Computed values

Crystal; Space group; Case; Functional; Remark; Result; experiment
wurtzite InAs; P63mc; -; HSE06; -; computed least direct gap 0.47 eV; InAs (wurtzite, P63mc): band gap = 0.48 eV (nanostructure, 10 K, polarized photocurrent spectroscopy)
BaPt2Zn3; P6/mmm, #191; -; r²SCAN; -; "states at the Fermi level per eV per atom of its element (Ba 5d) 0.56; states at the Fermi level per eV per atom of its element (Pt 5d) 0.15; states at the Fermi level per eV per atom of its element (Zn 3d) 0.009"; -
perovskite NaMnF3; -; -; PBE0; -; "lattice constant a 5.764 Å; lattice constant b 8.020 Å; lattice constant c 5.544 Å"; a = 5.747, b = 8.004, c = 5.548 Å (diffraction, on the paper's own axes)
C16H10ZnN4S4; C2; +2% biaxial strain in the (010) plane; MACE-MPA-0+D3(BJ) (machine-learned potential); -; volume 13 Å³/atom; -
ScO2; C2/m; S on O's site, site 4i at 0.4 0 0.55; r2SCAN with HSE06 band edges; -; "transition level above valence band (+2/0) 1.50 eV; transition level below conduction band (+2/0) 3.82 eV"; -
In3Ga7Sn2; P2/m; -; r²SCAN; -; "plasma frequency 7.15 eV; rms Fermi velocity 10.2 ×10⁵ m/s; resistivity times mean free path 10.3 ×10⁻¹⁶ Ω m²; lowest plasma frequency 6.79 eV; highest plasma frequency 7.37 eV; resistivity times mean free path along best axis 9.79 ×10⁻¹⁶ Ω m²"; -
ZnAl4O7; C2/c, #15; at 300 K; r²SCAN; -; "frequency below which heat is carried in 100 nm grains (50%) 119 cm-1; frequency below which heat is carried in 100 nm grains (90%) 454 cm-1"; -
YGaN; P4/nmm, #129; -; r²SCAN; -; volume 15 Å³/atom; -
Rb3BiNp2Se6; C2/m; -; r2SCAN+rVV10; -; "energy above hull 0.0 meV/atom; cohesive energy 4.09 eV/atom; density 6.12 g/cm³; formation energy with spin-orbit coupling -1.441 eV/atom"; -
Rb4HgS3(010) surface; Cc, #9; -; r²SCAN; -; surface energy 0.3 J/m2; -
PuFeC2; P4/nmm, #129; -; r²SCAN; -; largest spin moment within a sphere 4.02 μB; -
Sr2Pt4InGe3; P-4m2, #115; -; r²SCAN; -; "quadrupole coupling size (In) 109 MHz; highest NQR line (In) 18.2 MHz"; -
CrS6F2; C2/m, #12; -; r2SCAN+rVV10; -; "nearest neighbours (S–S) 2.05 Å; nearest neighbours (Cr–F) 2.08 Å"; -
Sb2S3(100)/Ca3BiN(110) heterostructure; -; -; r2SCAN+rVV10 with HSE06 band edges; -; "valence offset (film less substrate) -1.65 eV; conduction offset (film less substrate) -0.57 eV"; -
Ti4Pd5; P6_3/mcm, #193; -; r²SCAN; -; energy of formation -0.5 eV/atom; -
InGaN2(010) [wurtzite (10-10)]/trigonal SiO2(10-10) heterostructure; -; -; r2SCAN+rVV10 with HSE06 band edges; -; "valence offset (film less substrate) 2.76 eV; conduction offset (film less substrate) -3.51 eV"; -
Sn2VCl6; P21/c; -; r2SCAN+U+rVV10; -; mean electron mass 0.74 m_e; -
SrCa3S4; P4/mmm; -0.75% uniaxial strain along [110]; BEEF-vdW; -; lowest optical phonon at the zone centre (negative if imaginary) 73.16 cm⁻¹; -
θ-TaN; P-6m2; N migration by the vacancy mechanism, path: the easiest; r2SCAN on a learned potential's paths; -; migration barrier 4.21 eV; -
Bi2O(SeO4)2; P-1, #2; -; r²SCAN; -; volume 15 Å³/atom; -
alpha-LaS2; -; -; r²SCAN; -; "field gradient Vzz (La) -6.68 ×10²¹ V/m²; field gradient's asymmetry (La) 0.90; quadrupole coupling size (La) 33.3 MHz; highest NQR line (La) 6.51 MHz"; -
Ag3AsO4; R3c; -; r²SCAN; -; highest polar longitudinal frequency 813 cm-1; -
R-3c Fe2O3(01-12) on P2/c GdTaO4(001); -; -; r2SCAN+rVV10 with HSE06 band edges; 4f levels left out; "valence offset (film less substrate) 0.440 eV; conduction offset (film less substrate) -1.72 eV"; -
LuLiSTe; R-3m, #166; -; PBEsol; -; "lowest optical phonon at the zone centre (negative if imaginary) 54.14 cm⁻¹; mean electronic relative permittivity 7.210; long-wavelength refractive index (mean over directions) 2.685; birefringence (extraordinary less ordinary index) -0.039"; -